DFT results

DFT-PBEsol run on PbSb2O6-type CaSb2O6 [P-31m], -4.5% biaxial strain in the (0001) plane, other dimensions held finished: calculated bandgap energy = 3.73 eV [expt.: unstrained CaSb2O6 (layered structure, P-31m): band gap 3.6 eV]
DFT-HSE06 run on monoclinic distrontium silicate finished: calculated bandgap energy = 6.34 eV
DFT-HSE06 run on lithium rhodium selenide (LiRhSe2) [P-3m1, #164] finished: calculated bandgap energy = 1.30 eV
DFT-HSE06 run on potassium copper technetium chloride (KCuTcCl6) [P-31c, #163] finished: calculated bandgap energy = 1.33 eV
DFT-HSE06 run on Cs2TaSI5 [I4mm] finished: calculated bandgap energy = 1.94 eV
DFT-PBEsol run on Y4Si5Ge [C2/m], +0.5% uniaxial strain along [001] finished: calculated bandgap energy = 0.00 eV
DFT-HSE06 run on lithium cadmium tin telluride (Li2CdSnTe4) [I-42m, #121] finished: calculated bandgap energy = 1.62 eV
vdW-DF-cx run on calcium manganese fluoride (CaMnF6) [P312, #149] finished: calculated bandgap energy = 2.25 eV
DFT-HSE06 run on potassium sodium ruthenium chloride (K2NaRuCl6) [C2/m, #12] finished: calculated bandgap energy = 1.90 eV
DFT-HSE06 run on cerium platinum chloride (CePtCl6) [C2/m, #12] finished: calculated bandgap energy = 1.99 eV
B1WC run on Na2Al2P2S [C2/m, #12] finished: calculated bandgap energy = 3.02 eV
DFT-HSE06 run on sodium plutonium chloride (NaPuCl4) [P4/mmm, #123] finished: calculated bandgap energy = 3.09 eV
DD-r2SCANH run on carbonyl sulphide [R3m, #160], under an applied pressure of 1.5 GPa finished: calculated bandgap energy = 7.80 eV
DFT-HSE06 run on potassium lanthanum oxide (KLaO2) [P63/mmc, #194] finished: calculated bandgap energy = 5.27 eV
DFT-HSE06 run on CsCdAsS3 [P21/c] finished: calculated bandgap energy = 3.53 eV
DFT-HSE06 run on MnV2S3 [Immm] finished: calculated bandgap energy = 2.75 eV
BEEF-vdW run on ordered ScTe0.5S0.5 [P63/mmc, #194], at the lattice parameters of Y2TeS finished: calculated bandgap energy = 0.00 eV
HSE06+D3 run on Cd4ZnTe5 [R3m] finished: calculated bandgap energy = 1.68 eV [expt.: Cd4ZnTe5 (alloy, F-43m): band gap 1.57 eV (300 K, optical transmission cut-on)]
DFT-HSE06 run on Ca3W2O9 [R-3c] finished: calculated bandgap energy = 4.25 eV
DFT-HSE06 run on silver tetrathioarsenate [P-43n, #218] finished: calculated bandgap energy = 1.39 eV
mTASK run on RbIn4I5 [I4/m], +2.25% biaxial strain in the (001) plane, other dimensions held finished: calculated bandgap energy = 3.75 eV
DFT-HSE06 run on rambergite (manganous sulfide), under an applied pressure of 2 GPa (remark: not the ground state; doubtful) finished: calculated bandgap energy = 1.64 eV
DFT-r2SCAN run on Ir3Zn7 [C2/m] finished: calculated bandgap energy = 0.00 eV
HISS run on Sc4ZrCu5 intermetallic [P4/mmm, #123], (101) surface plane, film thickness 12.6 Å finished: calculated bandgap energy = 0.00 eV